Calculated properties

r2SCAN+rVV10 shifted to the HSE06 gap run on Pt(NH3)2(NO2)2 (C2/m) finished: refractive index at long wavelengths = 1.83, electronic permittivity = 3.34, refractive index at 589 nm = 1.87, birefringence at long wavelengths = 0.346, birefringence at 589 nm = 0.376, Abbe number = 25; vs measured: Pt(NH3)2(NO2)2 (phase not stated): refractive index = 1.779 (single crystal, middle principal value, isomer with NH3 trans to NH3)
r2SCAN+rVV10 shifted to the HSE06 gap run on orthorhombic Ca3SnTe4 (Cmmm, orthorhombic) finished: refractive index at long wavelengths = 2.87, electronic permittivity = 8.23, refractive index at 589 nm = 3.30, birefringence at long wavelengths = 0.045, birefringence at 589 nm = 0.133, onset of direct absorption at 1 per μm = 2.44 eV
r2SCAN shifted to the HSE06 gap run on orthorhombic Sr2ZrO4 (Pbam, orthorhombic) finished: refractive index at long wavelengths = 1.91, electronic permittivity = 3.65, refractive index at 589 nm = 1.94, birefringence at long wavelengths = 0.048, birefringence at 589 nm = 0.053, Abbe number = 41
r2SCAN+rVV10 shifted to the HSE06 gap run on cubic Rb2AgGdCl6 (Fm-3m, cubic) finished: refractive index at long wavelengths = 1.67, electronic permittivity = 2.78, refractive index at 589 nm = 1.69, Abbe number = 49, onset of direct absorption at 1 per μm = 5.48 eV, calculated onset above band gap = 0.49 eV
r2SCAN+rVV10 shifted to the HSE06 gap run on triclinic C7H12N6 (P-1, triclinic) finished: refractive index at long wavelengths = 1.84, electronic permittivity = 3.39, refractive index at 589 nm = 1.91, birefringence at long wavelengths = 0.493, birefringence at 589 nm = 0.595, Abbe number = 15
r2SCAN+rVV10 shifted to the HSE06 gap run on monoclinic HgAsBr (P2_1/m, monoclinic) finished: refractive index at long wavelengths = 2.63, electronic permittivity = 6.91, refractive index at 589 nm = 2.99, birefringence at long wavelengths = 0.623, birefringence at 589 nm = 1.056, onset of direct absorption at 1 per μm = 2.02 eV
r2SCAN+rVV10 shifted to the HSE06 gap run on orthorhombic Cr2Se2BrCl (Pmm2, orthorhombic) finished: refractive index at long wavelengths = 3.03, electronic permittivity = 9.17, refractive index at 589 nm = 2.46, birefringence at long wavelengths = 1.224, birefringence at 589 nm = 1.312, onset of direct absorption at 1 per μm = 1.13 eV
r2SCAN shifted to the HSE06 gap run on cubic cobalt triantimonide (CoSb3) (Im-3, cubic) finished: refractive index at long wavelengths = 4.81, electronic permittivity = 23.1, refractive index at 589 nm = 5.72, onset of direct absorption at 1 per μm = 0.97 eV, calculated onset above band gap = 0.23 eV, onset of direct absorption at 10 per μm = 1.62 eV; vs measured: electronic permittivity = 25.6 (far-infrared reflectivity)
r2SCAN shifted to the HSE06 gap run on orthorhombic CaGaB3O7 (Cmme, orthorhombic) finished: refractive index at long wavelengths = 1.73, electronic permittivity = 3.01, refractive index at 589 nm = 1.75, birefringence at long wavelengths = 0.031, birefringence at 589 nm = 0.032, Abbe number = 83
r2SCAN+U shifted to the HSE06 gap run on triclinic calcium ferrate(IV) (CaFeO3) (P-1, triclinic) finished: refractive index at long wavelengths = 2.23, electronic permittivity = 4.95, refractive index at 589 nm = 2.40, birefringence at long wavelengths = 0.404, birefringence at 589 nm = 0.516, onset of direct absorption at 1 per μm = 2.55 eV
r2SCAN shifted to the HSE06 gap run on triclinic Hf2ON2 (P1, triclinic) finished: refractive index at long wavelengths = 2.48, electronic permittivity = 6.14, refractive index at 589 nm = 2.58, birefringence at long wavelengths = 0.042, birefringence at 589 nm = 0.049, Abbe number = 20
r2SCAN shifted to the HSE06 gap run on tetragonal Sr2HfO4 (P4_2/ncm, tetragonal) finished: refractive index at long wavelengths = 1.89, electronic permittivity = 3.58, refractive index at 589 nm = 1.92, birefringence at long wavelengths = 0.022, birefringence at 589 nm = 0.023, Abbe number = 43